Computed values

According to r2SCAN with HSE06 band edges, a Zr dopant on a Sc site in orthorhombic scandium tungstate (remark: further charges may be stable) has a photoluminescence linewidth at 300 K for recombination of a valence-band hole with the defect in charge state 0 of 0.47 eV.
According to r2SCAN+rVV10, Tl4SnS4 (No. 12) has a V/N of 26.1 Å³/atom. In experiments on Tl4SnS4 (P21/c), the volume is 28.52 Å³/atom (293 K, diffraction).